Calculated properties

ZrB12 (Fm-3m) | vdW-DF2 | unit-cell edge length a: 7.458 Å [observed: a = 7.399 Å (cubic UB12-type, single crystal, 97 K, single-crystal XRD)]
RuTiTaO6 (P42nm), -0.5% biaxial strain in the (001) plane | r²SCAN | unit-cell edge length a: 4.699 Å | cell parameter along the c axis: 8.956 Å | density ρ: 7.152 g/cm³ | average distance from each atom to its closest neighbor: 1.968 Å | smallest first-neighbour distance of tantalum: 1.967 Å | longest Ta–neighbour distance in the first coordination sphere: 2.016 Å
LiMgVO4 (Cmcm) | PBE+D3 | unit-cell edge length a: 5.630 Å | length of lattice vector b: 8.582 Å | cell parameter along the c axis: 6.216 Å [observed: a = 5.628, b = 8.612, c = 6.238 Å (293 K, diffraction, on the paper's own axes)]
Ir2AgAuSn8 (I4/mmm) | r²SCAN | unit-cell edge length a: 6.500 Å | cell parameter along the c axis: 13.21 Å | density ρ: 9.756 g/cm³ | average distance from each atom to its closest neighbor: 2.798 Å | smallest first-neighbour distance of gold: 2.877 Å | longest Au–neighbour distance in the first coordination sphere: 2.877 Å